Laboratory data

[measured] CuBiPdSe3 (P212121, 24 atoms per cell, diffraction): volume of the unit cell = 543.9 Å³, or 22.66 Å³ per atom
[measured] NaNiH3 (Pm-3m, 5 atoms per cell, 295 K, synchrotron powder XRD): volume of the unit cell = 40.44 Å³, or 8.09 Å³ per atom
[measured] ZrCo2 (MgCu2 (C15) type, Fd-3m, Z = 8): volume of the unit cell = 328.7 Å³, or 13.69 Å³ per atom
[measured] Na2O2 (P-62m, Z = 3): volume of the unit cell = 149.8 Å³, or 12.48 Å³ per atom
[measured] PrVO4 (I41/amd, 24 atoms per cell, powder XRD): volume of the unit cell = 351.4 Å³, or 14.64 Å³ per atom
[measured] K2SiF6 (hieratite, Fm-3m, Z = 4): volume of the unit cell = 538.2 Å³, or 14.95 Å³ per atom
[measured] GdInNi4 (F-43m, Z = 4, 295 K, powder X-ray diffraction): volume of the unit cell = 356 Å³, or 14.83 Å³ per atom
[measured] Sr2NiTeO6 (C2/m, Z = 2, diffraction): volume of the unit cell = 246.6 Å³, or 12.33 Å³ per atom
[measured] RhGe4 (P3121, 15 atoms per cell, 300 K, X-ray diffraction): volume of the unit cell = 259.3 Å³, or 17.29 Å³ per atom
[measured] Ir (fcc, Fm-3m, 4 atoms per cell): volume of the unit cell = 55.74 Å³, or 13.94 Å³ per atom
[measured] ZrSi (Cmcm, 8 atoms per cell, diffraction): volume of the unit cell = 139.9 Å³, or 17.49 Å³ per atom
[measured] NaAg3O2 (Ibam, Z = 4, diffraction): volume of the unit cell = 384 Å³, or 16.00 Å³ per atom
[measured] LaB6 (CaB6 type, Pm-3m, 7 atoms per cell, single crystal, 298 K, Al-flux grown, X-ray diffraction): volume of the unit cell = 71.81 Å³, or 10.26 Å³ per atom
[measured] H6C3N2O (I41/a, 96 atoms per cell, 100 K, diffraction): volume of the unit cell = 764.7 Å³, or 7.97 Å³ per atom
[measured] Tm (P63/mmc, 2 atoms per cell): volume of the unit cell = 60.2 Å³, or 30.10 Å³ per atom
[measured] SmRhIn (P-62m, Z = 3, X-ray diffraction): volume of the unit cell = 194.1 Å³, or 21.57 Å³ per atom